compound, space group, case, experiment, method, remark, result
triclinic C4H20B4Cl2N2O6, No. 2, P = 3 GPa, -, MACE-MPA-0+D3(BJ) (machine-learned potential), -, K_0 31 GPa
monoclinic ScSnTe3, No. 11, -, -, r²SCAN+rVV10, -, Sc 3d partial density of states at the Fermi level per eV per Sc atom 0.25; Sn 5s partial density of states at the Fermi level per eV per Sn atom 0.31; Sn 5p partial density of states at the Fermi level per eV per Sn atom 0.18; Te 5s partial density of states at the Fermi level per eV per Te atom 0.006; Te 5p partial density of states at the Fermi level per eV per Te atom 0.32
monoclinic Zr2TaNbO8F2, No. 3, -, -, r²SCAN+D3(BJ)-ATM, -, cell volume per atom 13.2 Å^3/atom
AgCu2PS4, I-42m, "F on S's site, in the growth that favours it most", -, r²SCAN with HSE06 band edges, -, formation energy ΔE_f with the Fermi level at the center of the bandgap 1.30 eV
hexagonal La3Mg2Pd3, No. 193, -, -, r²SCAN, -, number of electrons outside the atoms per formula unit 0.13
cubic PdPtZnAl, No. 216, -, -, r²SCAN, -, electronic density of states at the Fermi level N(E_F) 0.35 per eV per atom
Tl2AsHS4, P1, -, -, r²SCAN+rVV10, -, abs(C_Q) for H 0.134 MHz; highest pure quadrupole resonance frequency of hydrogen 0.104 MHz
CeCuAl3, I4mm, -, -, r²SCAN, -, worst-axis ρ_0λ 30.3 ×10⁻¹⁶ Ω m²
hexagonal MgO, No. 176, -, "MgO (Fm-3m): exciton binding = 0.08 eV (by optical reflectance), refractive index = 1.74 (mean index)", HSE06+BSE, -, binding energy of the first direct exciton 0.849 eV; real part of the complex refractive index at 589 nm with excitonic effects 1.734
Na5NpO6, C2/m, +1.5% biaxial strain in the (100) plane, -, PBEsol+D3(BJ)+SOC, -, elastic strain energy 2.251 meV/atom; mean in-plane stress (negative in compression) 1.912 GPa
zinc-blende CdTe, F-43m, I on Te's site, "CdTe (F-43m): defect level below the conduction band = 14 meV, or 0.014 eV (for I, donor, Te site, photoluminescence), defect level below the conduction band = 14.8 meV (for I, donor, Te site, Hall effect)", r²SCAN+rVV10 with HSE06 band edges, further charges may be stable, donor level (+1/0) above E_v 1.56 eV; donor level (+1/0) below E_c 0.01 eV
tetragonal CaCu2Ge2, No. 139, -, -, r²SCAN, -, minimum Cu–Ge interatomic distance 2.43 angstrom; minimum Ca–Ge interatomic distance 3.16 angstrom
rhombohedral Sc2(SO4)3, No. 167, -, -, r²SCAN, has imaginary modes, "electronic contribution to the dielectric constant 2.62; real part of the refractive index 1.62; Δn 0.023; electronic zero-frequency reflectivity R(0) 0.056; electronic polarizability α_e 21.1 Å³ per formula unit; ω_LO,max 1292 cm-1"
monoclinic Tl2PaU2S6, No. 12, -, -, r²SCAN+rVV10, -, hole effective mass along [100] 8.0 m0; m_h* (∥ b) 9.7 m0
orthorhombic Ca2GeP2, No. 36, -, -, AK13, -, electron effective mass m* 0.39 m0
cubic MgCoIrSn, No. 216, -, -, PBEsol, -, mean density of states in a window of roughly ±0.2 eV centred on E_F 0.470 states/eV per atom; ⟨v_F⟩ 3.966 10⁵ m/s; spin polarization P close to the Fermi level 43.11 %; maximum local spin moment 0.373 Bohr magnetons; magnetocrystalline anisotropy per atom (positive favours an easy axis over an easy plane) 0.000 meV/atom; magnetocrystalline anisotropy energy per unit volume (positive values favor an easy axis) 0.000 MJ/m³
Co2SbBr8, C2/m, -, -, HSE06, -, magnitude of the largest Co magnetic moment within atomic spheres 2.59 Bohr magnetons; magnitude of the largest Br magnetic moment within atomic spheres 0.13 Bohr magnetons; magnitude of the largest Sb magnetic moment within atomic spheres 0.11 Bohr magnetons
Li2PaUN4, I-4m2, -, -, r²SCAN, -, cell volume per atom 13.6 Å^3/atom
orthorhombic Cs2TiS3, No. 63, -, -, r²SCAN+rVV10 shifted to the HSE06 gap, -, calculated onset energy in excess of the band gap E_g 0.00 eV; lowest photon energy with direct absorption coefficient α_dir ≥ 10 μm⁻¹ 2.30 eV; coefficient of direct absorption for 589 nm light 0.00 per μm; ideal PCE at 0.5 μm absorber thickness (direct transitions only) 17.8 %
alpha-Ta2C, -, -, "band gap = 0 eV (a metal, no gap)", HSEsol, -, calculated bandgap energy 0.00 eV
orthorhombic Ta2O3Cl3, No. 72, -, -, HSEsol, -, D_calc 4.41 g/cm^3
monoclinic Nb2FeRuSb2, No. 6, -, -, r²SCAN, -, net magnetization 0.00 μB/atom
tetragonal Ti4Nb3Al9, No. 123, -, -, r²SCAN, -, worst-axis ρ_0λ 19.8 ×10⁻¹⁶ Ω m²
tetragonal NdCuOTe, No. 129, -, -, r²SCAN, -, low-frequency dielectric constant 17.3
rhombohedral Tl4CeY3Se8, No. 166, -, -, r²SCAN+rVV10, -, V_zz at the Y nucleus 1.08 ×10²¹ V/m²; η_Q(Y) 0.50
orthorhombic Mn2Co3Al, No. 65, "(010) face, film thickness 5.9 Å", -, HSE06, doubtful, E_vac − E_F 4.03 eV
Na2Se2, P63/mmc, holes, -, r²SCAN with spin–orbit coupling, "The undoped crystal's own electrons and holes change the coefficient by 10 μV/K or more up to 10¹⁸ per cm³ at 600 K and up to 10¹⁹ at 900 K, and the second set's often at heavier doping and lower temperature too. Those values, of which some even have their sign reversed, hang on the gap, and on giving electrons and holes the same relaxation time. r2SCAN usually makes a gap too narrow. HSE06 gives these bands a gap of 1.27 eV", Seebeck coefficient at 300 K and a carrier concentration of 1e+18 cm⁻³ 481 μV K⁻¹; Seebeck coefficient at 300 K and a carrier concentration of 1e+19 cm⁻³ 292 μV K⁻¹; Seebeck coefficient at 300 K and a carrier concentration of 1e+20 cm⁻³ 160 μV K⁻¹; Seebeck coefficient at 300 K and a carrier concentration of 1e+21 cm⁻³ 93 μV K⁻¹
rhombohedral RbZr2(PO4)3, No. 167, "nitrogen atom occupying an oxygen lattice site (N_O), 36f site at (0.05, 0.21, 0.2)", -, r²SCAN with HSE06 band edges, -, full width at half maximum of the emission band at 300 K for electron capture at charge 0 0.87 eV
orthorhombic Pb4GaTaO8, No. 65, P = 2 GPa, -, r²SCAN, -, hole effective mass (harmonic mean over directions) 0.537 m0
a-O66.67Si33.33, -, "tellurium atom occupying a silicon site (Te_Si), ⟨…⟩ over sites", -, HSE06, this method failed its lab check; a learned potential made the glass; HSE06 spreads holes too much in silica, double donor level (+2/+1) above E_v 0.35 eV; double donor level (+2/+1) below E_c 7.14 eV; donor level (+1/0) above E_v 1.21 eV; donor level (+1/0) below E_c 6.28 eV; acceptor level (0/−1) above E_v 5.80 eV; acceptor level (0/−1) below E_c 1.69 eV
Sr4Dy4AgCu2AuTe6Se6, Pm, temperature: 300, -, r²SCAN+rVV10, -, "r2SCAN-BTE phonon thermal conductivity at 300 K, maximised over all directions 0.94 W m⁻¹ K⁻¹; isotopically pure average lattice thermal conductivity at 300 K (r2SCAN, BTE) 0.70 W m⁻¹ K⁻¹; four-phonon contribution to the total scattering rate of heat-carrying phonons at 300 K (BTE, r2SCAN) 13.0 %; r2SCAN BTE mean free path Λ_50 at 50% thermal conductivity accumulation at 300 K 6.7 nm; lattice thermal conductivity along the a axis at 300 K from the Boltzmann transport equation with r2SCAN 0.61 W m⁻¹ K⁻¹; lattice thermal conductivity along the b axis at 300 K (BTE, r2SCAN) 0.94 W m⁻¹ K⁻¹"
ScZnGe, Pnma, -, -, r²SCAN, -, ΔH_f -0.60 eV per atom